First-principles data

According to r²SCAN, SrCaN4 (space group No. 5) (at 2 GPa) has a lattice parameter a of 6.392 angstrom, a b-axis length of 3.997 angstrom, a unit-cell edge length c of 6.613 angstrom, a volumetric mass density of 3.722 g cm⁻³, a mean nearest-neighbor separation of 1.611 angstrom and a min. N–1NN distance of 1.235 angstrom.
At the r²SCAN level, LaTaO4 (space group I41/a) (at 1.5 GPa) shows a lattice parameter a of 5.391 angstrom, a unit-cell edge length c of 11.54 angstrom, a volumetric mass density of 7.604 g cm⁻³, a mean nearest-neighbor separation of 1.973 angstrom and a mean distance between the tantalum site and the 4 closest atoms of 1.868 angstrom.
At the r2SCAN+rVV10 level, MoTe2 (space group P-6m2) shows a lattice parameter a of 3.540 angstrom, a unit-cell edge length c of 22.00 angstrom, a volumetric mass density of 7.325 g cm⁻³ and a mean nearest-neighbor separation of 2.720 angstrom. In the lab, MoTe2 (hexagonal, P63/mmc) shows a density of 7.78 g/cm³ (powder, theoretical density from lattice constants).
According to LAK, CrC6O6 (space group No. 62) has a lattice parameter a of 11.280 angstrom, a b-axis length of 10.794 angstrom and a unit-cell edge length c of 6.097 angstrom. As measured, CrC6O6 (Pnma) has a = 11.474, b = 10.894, c = 6.189 Å (11 K, diffraction, on the paper's own axes).
According to r2SCAN+rVV10, C10H22MnN4O16P4 (space group P-1) (at 2.5 GPa) has a lattice parameter a of 6.995 angstrom, a b-axis length of 8.544 angstrom, a unit-cell edge length c of 8.921 angstrom, a volumetric mass density of 2.188 g cm⁻³, a mean nearest-neighbor separation of 1.177 angstrom and a min. P–1NN distance of 1.497 angstrom. Measurements on C10H22MnN4O16P4 (P-1) find a = 7.441, b = 8.566, c = 9.68 Å (single crystal, 153 K, single-crystal X-ray diffraction, on the paper's own axes).
According to r²SCAN, Co incorporated on the Fe sublattice in TaRuFeAl (space group No. 216) (1 out of 8) has a lattice parameter a of 6.029 angstrom, a mean distance between the dopant and its 8 nearest neighbours of 2.617 angstrom and a change in average atomic volume of 0.286 %.
According to r²SCAN, Ga5PAs2Sb2 (space group No. 119) has a lattice parameter a of 4.113 angstrom, a unit-cell edge length c of 29.05 angstrom, a volumetric mass density of 5.223 g cm⁻³ and a mean nearest-neighbor separation of 2.490 angstrom.
At the r²SCAN level, La2Pt3Hg3 (space group No. 38) shows a lattice parameter a of 4.575 angstrom, a b-axis length of 6.166 angstrom, a unit-cell edge length c of 13.10 angstrom, a volumetric mass density of 13.16 g cm⁻³ and a mean nearest-neighbor separation of 2.912 angstrom.